Calculated properties

According to DFT-PBEsol, Na<sub>2</sub>CdSnO<sub>4</sub> (space group I-4) has a lowest zone-center optical phonon frequency (negative if imaginary) of 115.1 1/cm, an average high-frequency dielectric constant of 3.692, a zero-frequency electronic refractive index (directional average) of 1.921 and a birefringence (n<sub>e</sub> − n<sub>o</sub>) of 0.079. At the r2SCAN with spin–orbit coupling level, AsP<sub>3</sub> (space group Pm) shows a spin splitting ΔE<sub>VB</sub> of 5 meV, a spin-orbit-induced spin splitting in the conduction band of 0.00 meV and a CB spin-splitting coefficient α of 0.15 eV Å. At the DFT-PBEsol level, ordered Ge<sub>0.6875</sub>Sn<sub>0.3125</sub> (space group P3m1) shows a lowest zone-center optical phonon frequency (negative if imaginary) of 22.40 1/cm. Experimentally, LaCoPO (P4/nmm) has a saturation moment per atom of 0.075 μB (1111-type tetragonal, powder, 5 K, SQUID dc magnetization). According to DFT-r2SCAN, LaCoPO (space group P4/nmm) has a magnetization M of 0.1 μB per atom. According to DFT-r2SCAN, Ca6Mg5Sn (space group Cmmm) has an unscreened plasma energy of the conduction electrons of 3.72 eV, a minimum unscreened ħω_p over polarizations of 3.28 eV, a lowest plasmon frequency of 10.35 eV, a quasi-static Q<sub>LSPR</sub> (−ε<sub>1</sub>/ε<sub>2</sub>) at 633 nm of 0.61, an absorptance averaged over the solar spectrum in the opaque limit of 35 % and a luminous transmittance of a 10 nm thick film of 37 %. At the DFT-r2SCAN level, CdZn4Se5 (space group R3m) (remark: signs depend on the cell's orientation) shows an electronic term of the EO tensor element r<sub>33</sub> of -3.15 pm/V, an electronic term of the EO tensor element r<sub>22</sub> of 1.93 pm/V, an electronic term of the EO tensor element r<sub>51</sub> of 1.28 pm/V and an electronic term of the EO tensor element r<sub>13</sub> of 1.30 pm/V. At the r2SCAN+rVV10 shifted to the HSE06 gap level, Rb<sub>2</sub>SiTe<sub>2</sub>S (space group P-1) shows a refractive index n at 7° from [100] (λ = 589 nm) of 2.01, a refractive index (589 nm, 25° from c) of 2.20 and a refractive index for 589 nm light polarised at an angle of 35° to the b-axis of 2.35. According to HSE06 with spin–orbit coupling, electrons in ScV3O9 (space group C2/c) has a Seebeck coefficient S at T = 900 K and doping concentration 1e+18 cm⁻³ of -730 uV/K, a Seebeck coefficient S at T = 900 K and doping concentration 1e+19 cm⁻³ of -532 uV/K, a Seebeck coefficient S at T = 900 K and doping concentration 1e+20 cm⁻³ of -335 uV/K and a Seebeck coefficient S at T = 900 K and doping concentration 1e+21 cm⁻³ of -153 uV/K. At the r2SCAN0 level, SrSc<sub>7</sub>In<sub>7</sub>HfF<sub>48</sub> (space group P1) shows a density ρ of 3.70 g/cc and a signed distance to the hull of all other phases (positive above) of 27 meV atom⁻¹. According to DFT-r2SCAN, TaSiAs (space group P4/nmm) has a bandgap calculated with spin–orbit coupling (SOC) of 0.00 eV. According to DFT-r2SCAN, Y2Pt2Si3 (space group Cmcm) has an Y 4d orbital occupancy per atom of 2.3, an yttrium 4d band centre (filled states only, Fermi level at zero) of -2.98 eV, a Pt 5d orbital occupancy per atom of 9.0, a platinum 5d band centre (filled states only, Fermi level at zero) of -4.21 eV, a Si 3p orbital occupancy per atom of 2.9 and a silicon 3p band centre (filled states only, Fermi level at zero) of -3.97 eV. At the DFT-r2SCAN level, FeCo (space group Cmmm) shows an unscreened plasma energy of the conduction electrons of 7.07 eV, a lowest plasmon frequency of 6.91 eV, a quasi-static Q<sub>LSPR</sub> (−ε<sub>1</sub>/ε<sub>2</sub>) at 633 nm of 0.06, an absorptance averaged over the solar spectrum in the opaque limit of 36 %, a luminous transmittance of a 10 nm thick film of 25 % and a hyperbolic spectral bandwidth Δ(ħω) of 0.00 eV. At the r2SCAN+rVV10 level, CsCeCuS3 (space group Cmcm) (at 300 K) shows an ω at 50% κ<sub>ph</sub> accumulation of 51 1/cm and an ω at 90% κ<sub>ph</sub> accumulation of 133 1/cm. At the DFT-r2SCAN level, Co<sub>4</sub>Pt (space group I4/m) (remark: metallic, and in good metals electrons carry most of the heat) shows a κ<sub>e</sub> at room temperature (Wiedemann–Franz, PBEsol) of 160 W m⁻¹ K⁻¹, a ratio of bulk to shear moduli (K/G) of 2.44, a longitudinal sound velocity of 5.14 km/s, a transverse elastic wave velocity v<sub>t</sub> of 2.65 km/s, an average sound velocity of 2.96 km/s, a Debye characteristic temperature of 387 K and a κ<sub>min</sub> of 1.1 W m⁻¹ K⁻¹. At the r2SCAN+rVV10 level, Fr<sub>2</sub>Pu<sub>3</sub>S<sub>6</sub> (space group C2/m) shows a magnetization M of 1.3 μB per atom. According to r2SCAN+rVV10, FrRuCl6 (space group R-3m) has an energy above the hull (EAH) of 8 meV atom⁻¹, a density ρ of 3.74 g/cc and a formation energy with SOC of -1.159 eV/atom.